How well do first-principles methods describe magnesiochromite (MgCr2O4)?

Formation energy: calculated: PBE0 -2.563 eV/atom; GGA-PBE -2.22 eV/atom; GGA-PBEsol -2.243 eV/atom; BEEF-vdW -2.288 eV/atom; BLYP -2.406 eV/atom; B3LYP -2.72 eV/atom; DFT-LDA -2.428 eV/atom; LAK -2.719 eV/atom; r2SCAN+D3 -2.659 eV/atom; HSE -2.552 eV/atom; rVV10 -2.424 eV/atom; revPBE+D3 -2.16 eV/atom; r2SCAN+D4 -2.693 eV/atom; r2SCANh -2.709 eV/atom | measured: -1783.6 kJ/mol, or -2.6408 eV/atom (formation enthalpy, picrochromite, 298.15 K); -1771.1 kJ/mol, or -2.6223 eV/atom (formation enthalpy, spinel, 298 K); -1786.1 kJ/mol, or -2.6445 eV/atom (formation enthalpy, 298 K); -1784 kJ/mol, or -2.641 eV/atom (formation enthalpy, 298.15 K, assessed experimental thermochemistry)
Bulk modulus: calculated: r²SCAN 188 GPa; GGA-PBE 170 GPa; GGA-PBEsol 183 GPa; r2SCAN+rVV10 192 GPa; HSE 191.2 GPa; r2SCAN+U 187 GPa; r2SCAN+U+rVV10 191 GPa | measured: 189 GPa (spinel); 198.2 GPa (powder, synchrotron XRD in diamond-anvil cell to 10 GPa); 182.5 GPa (normal spinel, literature compression study)
Heat capacity at 300 K: calculated: PET-OMat, quasi-harmonic to first order, at constant pressure, on a structure that the potential relaxed and DFT didn't, by a learned potential 128.1 J/(K mol MgCr2O4); r2SCAN, quasi-harmonic to first order, at constant pressure, with the electrons' part, if any 125.3 J/(K mol MgCr2O4); r2SCAN+U, quasi-harmonic to first order, at constant pressure, with the electrons' part, if any 124.6 J/(K mol MgCr2O4) | measured: 126.8 J/(mol K) (heat capacity, 298.15 K, evaluated compilation); 127 J/(mol K) (heat capacity, spinel, 298 K); 126.8 J/(mol K) (heat capacity, 298 K)
Curie-Weiss temperature: calculated: r²SCAN -196 K | measured: -350 K; -346 K (from the magnetic susceptibility)